First-principles data

Pt3Y8Se4S in R-3m, #166 by HSE → theoretical band gap 0.00 eV
Mo-Cr-Mn-Ga compound MoCrMnGa in F-43m, #216 by r²SCAN → mean Bader charge (Mo) -0.26 e, mean Bader charge (Cr) 0.40 e, mean Bader charge (Mn) 0.35 e, mean Bader charge (Ga) -0.48 e
Tl2Te3 in Cc by LAK → energy of formation -0.23 eV per atom [experiment: Tl2Te3 (C2/c): formation enthalpy -90.2 kJ/mol (at 298 K, by electromotive force measurements)]
Ca3Y2Sb4 in Pnma by r²SCAN → volume 29.9 Å³ per atom
Ni-Ga compound Ni8Ga in I4/mmm, #139 by r²SCAN → density 9.26 g/cm³, energy above competing phases 25 meV/atom, cohesive energy 4.55 eV/atom, states at Fermi level 0.91 per eV per atom
Re3N (rhenium nitride) in P-6m2, #187 by HSE → density of states within about 0.2 eV of the Fermi level 0.362 states/eV per atom, mean Fermi velocity 7.229 10⁵ m/s
La-Ti-Pt-Zn compound LaTiPt2Zn in I-4m2, #119, +1.5% biaxial strain in the (100) plane by GGA-PBEsol → density of states within about 0.2 eV of the Fermi level 1.021 states/eV per atom, energy relative to the unstrained cell 1.491 meV/atom, mean in-plane stress, positive in tension 0.992 GPa
La4FeGa3O12 in P-1 by r²SCAN+U → mean spins with what they induce (Fe) 5 μB
La2PdAu3Sn2 in P3m1 by r²SCAN → field gradient Vzz (Pd) 3.11 ×10²¹ V/m², field gradient's asymmetry (Pd) 0.00, quadrupole coupling size (Pd) 49.7 MHz, highest NQR line (Pd) 14.9 MHz
CoPb2I6 (cobalt lead iodide) in C2/m, #12 by r²SCAN+rVV10 → lowest optical phonon at the zone centre (negative if imaginary) 13.03 cm⁻¹
NbRb3Te3Se in R3m, #160 by r²SCAN+rVV10 → energy of formation -1.04 eV per atom
AuAsSe in P1, #1 by HSE → theoretical band gap 0.00 eV
Ni2ZrSb (nickel zirconium antimonide) in P6_3/mmc, #194, (0001) surface, terminated by half a layer of Sb, with Ni beneath by r²SCAN → work function 4.87 eV
Mg-Ti-Cr compound MgTi2Cr in P4/mmm, #123 by LAK → density of states within about 0.2 eV of the Fermi level 0.909 states/eV per atom, mean Fermi velocity 1.827 10⁵ m/s
RuRh2Pd2 in P-3m1 by r²SCAN → theoretical band gap 0.00 eV
Tl(0001)/monolayer HfSe2 junction by r²SCAN+rVV10 → unrelaxed work of separation 0.536 J/m², spacing 3.01 Å, work function of the contact 3.58 eV, change of vacuum level on adding the sheet 1.27 eV
YAl3O6 (yttrium aluminum oxide), thin film exposing the (100) face, about 10 Å thick (on the ordered crystal's own axes), with Lu for the outermost Al by HISS → electron affinity 0.96 eV
CoMgP4O12 in C2/c, #15, at 600 K by r²SCAN+U → frequency below which heat is carried in 100 nm grains (50%) 76 cm-1, frequency below which heat is carried in 100 nm grains (90%) 508 cm-1
Lu-Sn compound LuSn3 in Cmcm, #63 by r²SCAN → net moment 0.00 μB per atom
C14H18BrNO3S in P-1, #2 by r²SCAN+rVV10 → hole mass (at 17° from c) 36 m_e
Li3Er2YSe6 (lithium erbium yttrium selenide) in C2/m, #12 by r²SCAN → volume 22.8 Å³ per atom
ZnTe in F-43m, N on Te's site next to a vacancy of Te by HSE (remark: the host may rearrange around N_Te–v_Te(-1); N_Te–v_Te can rearrange into a lower defect; v_Te can rearrange into a lower defect) → binding energy (positive if they attract) (Fermi level at the conduction band's bottom) 0.34 eV
Zr-Ru-Ga compound Zr2RuGa8 in P4/mmm, #123 by r²SCAN (remark: metallic, and in good metals electrons carry most of the heat) → bulk over shear modulus 2.37, longitudinal sound speed 4.84 km/s, transverse sound speed 2.52 km/s, mean sound speed 2.82 km/s, Debye temperature 327 K, minimum lattice thermal conductivity 0.83 W/(m K)
RhLi4SbO6 in C2, #5 by HSE → theoretical band gap 4.21 eV
RbScO2 (rubidium scandium oxide) in P6_3/mmc, #194 by r²SCAN → highest phonon frequency 602 cm-1, highest longitudinal phonon frequency at gamma 602 cm-1, mean phonon frequency 285 cm-1, Debye temperature of the mean phonon frequency 547 K, widest phonon gap 0 cm-1, zero point energy 53.0 meV/atom
TiSrGe2O7 in C2, #5, at 600 K by r²SCAN → median free path (heat carriers) 4.5 nm, median speed (heat carriers) 2.9 km/s, median lifetime (heat carriers) 1.4 ps
ZrRh in Pnma by r²SCAN → volume 18.1 Å³ per atom [experiment: volume 19.66 Å³/atom (diffraction)]
Ti3Ag2Ge3 (titanium silver germanide) in C2/m, #12 by r²SCAN → density 7.31 g/cm³, energy above competing phases 54 meV/atom, cohesive energy 4.37 eV/atom, states at Fermi level 0.45 per eV per atom
BN, Sn migration by the interstitial mechanism, zinc-blende, charge +2 by r²SCAN (remark: this method missed its lab check) → migration barrier (in all three dimensions) 6.98 eV
wurtzite CdSe in P63mc, holes by r²SCAN+SOC (remark: The undoped crystal's own electrons and holes change the coefficient by 10 μV/K or more up to 10¹⁸ per cm³ at 900 K, and the second set's often at heavier doping and lower temperature too. Those values hang on the gap, and on giving electrons and holes the same relaxation time. r2SCAN usually makes a gap too narrow. HSE06 gives these bands a gap of 1.45 eV) → highest power factor over relaxation time (with a coefficient of at least 100 microvolt per K, 600 K) 18 ×10¹⁰ W/(m K² s)
film of PtCoO2(0001) on NdPt2(111) by r²SCAN+rVV10 → work of separation 5.05 J/m², shortest distance across 2.57 Å, contact potential 1.87 eV
InGa7O12 in P-1, N on O's site, site 2i at 0.46 0.19 0.97 by r²SCAN with HSE06 band edges → zero phonon line (electron capture at charge 0) 2.18 eV, relaxation energy (electron capture at charge 0) 1.09 eV, mean phonon energy (electron capture at charge 0) 58 meV, lower bound on the Huang Rhys factor (electron capture at charge 0) 18.8, classical barrier to nonradiative capture (electron capture at charge 0) 0.27 eV, emission peak if radiative (electron capture at charge 0) 1.08 eV